* Al2NP (R-3m, rhombohedral): PET-OMAD-S (machine-learned potential) volume 11.8 Å³ per atom
* Sc2InGaO6 (P-3m1), neutral Ga-on-Sc antisite, 30-atom cell: PBE0 computed widest gap near the Fermi level 4.462 eV, computed gap between filled and empty levels 4.462 eV
* Lu2Pt (Pnma, orthorhombic): r2SCAN volume 23.1 Å³ per atom
* chalcopyrite CaGeN2: PBEsol net moment 0.00 μB per atom
* Au4P2S6 (C2/m, monoclinic): r²SCAN+D4 energy of formation -0.09 eV per atom
* Li3Sb (Fm-3m, cubic), uniaxial strain ε = -0.75% along [111]: MACE-MPA-0 (machine-learned potential) energy relative to the unstrained cell 0.307 meV/atom, uniaxial stress, positive in tension -0.750 GPa
* L12 NiPt3 (Pm-3m, cubic): PBEsol (remark: the magnetic order is undecided) largest atomic moment 0.64 μB, magnetisation 0.21 T, size of the spin polarisation at Fermi level 52 %, lead of parallel spins over the best other order 4 meV per magnetic atom
* InTe (P-6m2), sheet, 3 layers: PBE+D3(BJ) cleavage energy 0.31 J/m²
* cassiterite (SnO2), (001)-plane biaxial strain: -1.5%: PBEsol on HSE06 bands + SOC electron mobility at 300 K (mean over directions) 319.9 cm²/(V s), electron mobility at 300 K (in the strained plane, on average) 272.1 cm²/(V s), electron mobility at 300 K (normal to the strained plane) 415.5 cm²/(V s) [experiment: SnO2 (P42/mnm): electron mobility 250 cm²/(V s) (n-type)]
* YB3O6 (P1, triclinic): r2SCAN bulk modulus 145 GPa
* HInO2 (Pmn21, orthorhombic): HSE06@PBE computed band gap 3.58 eV [experiment: optical gap 3.7 eV (at an unstated temperature, by diffuse reflectance, on a powder)]
* ThB6 (Pm-3m, cubic): isotropic Eliashberg theory in PBEsol superconducting temperature by isotropic Eliashberg theory 0.0 K [experiment: superconducting temperature 0.74 K (CaB6 type)]
* SnNbO3F (Pna21, orthorhombic): r²SCAN+rVV10 density 5.45 g/cm³, cohesive energy 5.83 eV/atom
* Lu2CCl2 (R-3m, rhombohedral): r²SCAN, of the electrons alone, at long wavelengths birefringence 0.780, refractive index 2.550
* RbNa2Bi (Fm-3m): HSE06 computed band gap 0.51 eV
* Ra2AcNbO6 (P21): HSE06 computed least direct gap 5.04 eV, density 8.25 g/cm³, energy above competing phases 76 meV/atom
* YOI (R-3m, rhombohedral): HSE06+D3 computed least direct gap 3.32 eV, density 5.74 g/cm³, energy above competing phases 77 meV/atom
* Pd9In2Sn (P4/mmm, tetragonal): r2SCAN net moment 0.00 μB per atom
* TiSiC2 (R3m, rhombohedral), biaxially strained by +2% in the (0001) plane, cell otherwise fixed: PBEsol lowest optical phonon at the zone centre (negative if imaginary) 174.9 cm⁻¹
* TaNbWSe4S2 (Cm, monoclinic), isolated sheet, 1 monolayer: PBE+D3(BJ) cleavage energy 0.57 J/m²
* Cs2TlNbSe4 (I-42m, tetragonal): r²SCAN+rVV10 density 5.06 g/cm³, energy above competing phases 28 meV/atom, cohesive energy 3.81 eV/atom
* HfBF (P-3m1): PBEsol volume 12.7 Å³ per atom
* NaSbF6 (Fm-3m, cubic), uniaxial strain ε = +3% along [111]: TPSS energy relative to the unstrained cell 0.317 meV/atom, uniaxial stress, positive in tension 0.394 GPa
* ordered Hf0.5Ti0.5O2 (P2/c, monoclinic): PET-OMAD rise of pressure for each kelvin at fixed volume and 300 K by a learned potential 5.51 MPa/K
* Mg2Zn11 (Pm-3, cubic): PBEsol volume 15.0 Å³ per atom [experiment: volume 16.04 Å³/atom (diffraction)]
* W7Ta (Pm-3, cubic): EAM (force field) bulk modulus 278 GPa
* Al3SbAs2 (I-4m2, tetragonal): PET-OMAD-S (machine-learned potential) volume 24.9 Å³ per atom
* KMnF4 (P2/c, monoclinic): r²SCAN+rVV10 density 3.06 g/cm³, energy above competing phases 50 meV/atom, cohesive energy 4.30 eV/atom
* Y2ScInN4 (P4mm, tetragonal): PBEsol mean electron mass 0.21 electron masses
* hexagonal PtPb, (21-30) face: r2SCAN work function 4.29 eV
* UPdAs (P63/mmc, hexagonal): r2SCAN density 10.95 g/cm³, energy above competing phases 15 meV/atom, cohesive energy 5.04 eV/atom
* PdTl2 (I4/mcm, tetragonal): r2SCAN share of sunlight that a flat surface absorbs 29 %, plasmonic quality −ε1/ε2 at 633 nm 1.04, reflectance at 633 nm 74 %, transmittance of daylight through a film 10 nm thick 28 %